Calculations on tetragonal MgHg₄Se₅ (I4̄m2, #119) with r2SCAN+rVV10 yield a G of 13.1 GPa, a Young's modulus of elasticity of 36.2 GPa, a negative ratio of transverse to axial strain of 0.38, a mass per unit volume of 7.15 g/cm³, an incompressibility K of 50.3 GPa and an AU of 1.7. With r2SCAN, we obtain for hexagonal BaSn₃ (P6₃/mmc, #194) a K0 of 33 GPa. With r2SCAN, we obtain for tetragonal Li₆Te₂S (I4/mmm, #139) a hole effective mass mh* in the (001) plane of 0.60 m₀ and a mh* along c of 1.3 m₀. With r2SCAN with HSE06 band edges, we obtain for magnesium-site nickel (Ni_Mg) in akimotoite (magnesium metasilicate) a full width at half maximum of the emission band at 300 K for hole capture at charge -1 of 0.77 eV. Calculations on tetragonal ZnAl₂SnN₄ (I4̄, #82) with PBEsol yield a calculated minimum direct energy gap of 1.708 eV. Calculations on Li4Tb3SbS8 (R-3m) with r2SCAN shifted to the HSE06 gap yield an index of refraction at 589 nm for light polarized perpendicular to the c-axis of 2.83 and a RI at 589 nm (along c) of 2.62. Calculations on Pm-3m HfRu(100) on I-42m NiSi3P4(100) with r2SCAN+rVV10 (remark: this method failed a lab check: work of separation) yield a W_sep of 3.66 J/m². Calculations on the GeO₂(110) [P4₂/mnm]/ZrO₂(110) [Fm3̄m] interface with r2SCAN+rVV10 yield a W_sep of 1.61 J/m², a smallest cross-interface atomic separation of 1.79 Å and an interface dipole (ID) of 2.96 eV. With r2SCAN+rVV10, we obtain for triclinic C₁₄H₈Cl₃N₃O₅Pb (P1̄, #2) a C–H nearest-neighbor distance of 1.08 Å, a C–O nearest-neighbor distance of 1.23 Å, an O–N nearest-neighbor distance of 1.25 Å, a C–N nearest-neighbor distance of 1.32 Å, a C–C nearest-neighbor distance of 1.36 Å and a C–Cl nearest-neighbor distance of 1.77 Å. With HSE06, we obtain for Mn4InAl (Cmmm) (remark: doubtful: it relaxed to a cell whose proportions differ from the given one's by over 8%) a DOS near EF (about ±0.2 eV) of 0.575 states/eV per atom. With r2SCAN + SOC, we obtain for trigonal TlVAsI₆ (P312, #149) a MCA constant of 0.065 MJ/m³ and a MAE of 0.14 meV per magnetic atom. Calculations on monoclinic RbNa₂ScCl₆ (C2, #5) with r2SCAN+rVV10 yield an electron DOS mass mde of 15 m₀, a NC (300 K) of 1.4e+21 cm⁻³, an energy separation to the next conduction band of 0.00 eV, a hole effective mass mp* of 8.5 m₀, a valence band DOS mass of 14 m₀ and an effective density of states in the valence band at 300 K of 1.3e+21 cm⁻³. Calculations on YHf2B6 (P6/mmm) with r2SCAN+D3(BJ)-ATM yield a DOS near EF (about ±0.2 eV) of 0.154 states/eV per atom. Calculations on orthorhombic In₂SnO₅ (Pnma, #62) (at a temperature of 300 K) with r2SCAN yield an intragrain lattice thermal conductivity along a for a grain size of 100 nm of 2.0 W m-1 K-1, an intragrain lattice thermal conductivity along b for a grain size of 100 nm of 1.8 W m-1 K-1 and an intragrain lattice thermal conductivity along c for a grain size of 100 nm of 1.5 W m-1 K-1. Calculations on lanthanum-site tungsten (W_La) in La₂O₃ glass (site-averaged) with HSE06 (remark: this method missed its lab check; a learned potential made the glass) yield an E_vert(+3→+2) referenced to the valence band maximum of 4.30 eV, a vertical charge transition level below the CBM, charge +3 to +2 of 0.48 eV, an E_vert(+2→+3) referenced to the valence band maximum of 1.72 eV, a vertical charge transition level below the CBM, charge +2 to +3 of 3.06 eV, an E_vert(+2→+1) referenced to the valence band maximum of 4.40 eV and a vertical charge transition level below the CBM, charge +2 to +1 of 0.40 eV. With r2SCAN + SOC, we obtain for triclinic Sr₃Cr₂O₈ (P1, #1) a spin-only magnetisation of 0.13 T. In experiments on Sr3Cr2O8 (monoclinic, orbitally ordered, C2/c), the saturation moment per atom is 0.1515 μB (single crystal, in a saturating field, 1.5 K, pulsed high-field magnetisation). With PBEsol+D3(BJ), we obtain for BeAl2Te4 (I-4) (remark: doubtful) a hole conductivity effective mass (directional harmonic mean) of 0.326 m₀. Calculations on tetragonal LaCeO₂Cl₂ (P4mm, #99) with HSE06 yield a largest magnitude of the magnetisation integrated over one Ce-centred atomic sphere of 0.94 Bohr magnetons. Calculations on the Ti₃InN(100) [Pm3̄m]/CaCN₂(011̄2) [R3̄m] interface with r2SCAN+rVV10 (remark: this method failed a lab check: work of separation) yield a W_sep of 1.14 J/m². Calculations on tetragonal Hf₅Co₄Pd (P4/mmm, #123) with r2SCAN yield a G of 67.7 GPa, a Young's modulus of elasticity of 177 GPa, a negative ratio of transverse to axial strain of 0.31, a mass per unit volume of 12.5 g/cm³, an incompressibility K of 151 GPa and an AU of 0.08. With r2SCAN, we obtain for Ba2MoO3F4 (Cc) (remark: signs depend on the cell's orientation) a piezoelectric charge constant (d11) of 3.0 pC/N, a piezoelectric charge constant (d12) of 5.7 pC/N, a piezoelectric charge constant (d13) of -9.5 pC/N, a piezoelectric charge constant (d15) of 18.8 pC/N, a piezoelectric charge constant (d24) of 2.7 pC/N and a piezoelectric charge constant (d26) of -3.5 pC/N. With r2SCAN+rVV10 with HSE06 band edges, we obtain for Ta₂O₅(110) [C2/c] covered by SnSe₂(0001) [P3̄m1] a valence band offset (film relative to the substrate) of 0.423 eV and a conduction band offset (film relative to the substrate) of -2.99 eV. With AM05, we obtain for tetragonal SrZrAu₂ (P4/mmm, #123) a formation enthalpy of -0.52 eV atom⁻¹. Calculations on the (001) facet of orthorhombic HfGe₂ (hafnium digermanide) (Cmcm, #63) (a half-occupied layer of HfGe₂ termination above HfGe₂) with r2SCAN yield an E_surf of 1.18 J/m². With r2SCAN, we obtain for tetragonal Zr₂Ru₅AlB₂ (P4/mbm, #127) a zirconium electric field gradient (Vzz) of 6.47 ×10²¹ V/m², a ηQ(Zr) of 0.73, a modulus of the zirconium nuclear quadrupole coupling e²Qq/h of 27.6 MHz, a highest nuclear quadrupole resonance frequency of zirconium of 7.63 MHz, an aluminum electric field gradient (Vzz) of 0.87 ×10²¹ V/m² and a ηQ(Al) of 0.00. With r2SCAN+rVV10, we obtain for monoclinic WSnSSe₃ (Cm, #8) a formation enthalpy of -0.38 eV atom⁻¹. With r2SCAN, we obtain for monoclinic Sc₃Pd₂Au₂ (C2/m, #12) a Sc 3d orbital occupancy per atom of 1.8, a barycentre of the filled part of the Sc 3d band referenced to the Fermi energy of -2.35 eV, a Pd 4d orbital occupancy per atom of 9.3, a barycentre of the filled part of the Pd 4d band referenced to the Fermi energy of -3.14 eV, an Au 5d orbital occupancy per atom of 9.6 and a barycentre of the filled part of the Au 5d band referenced to the Fermi energy of -5.28 eV. Calculations on a (101)-oriented tetragonal HfTa₂Ge₂ surface (P4/mbm, #127) (film 12.5 angstroms in thickness) with r2SCAN yield a DOS near EF (about ±0.2 eV) of 0.411 states/eV per atom. Calculations on trigonal CrUMoO₆ (P3̄1c, #163) with r2SCAN+U yield a formation enthalpy of -2.58 eV atom⁻¹. With r2SCAN, we obtain for HfNb2Ge2 (P4/mbm) a mean net atomic charge of Hf from Bader analysis of 1.17 e, a mean net atomic charge of Nb from Bader analysis of 0.67 e and a mean net atomic charge of Ge from Bader analysis of -1.26 e. With r2SCAN, we obtain for orthorhombic La₂Bi₂Ti₃O₁₂ (Fmm2, #42) an average LO phonon energy of 63 meV. With HSE06+D3, we obtain for natalyite (NaVSi₂O₆) a K0 of 129 GPa. As measured, it has a bulk modulus of 114.7 GPa (single crystal, single-crystal XRD in diamond-anvil cell to 11 GPa).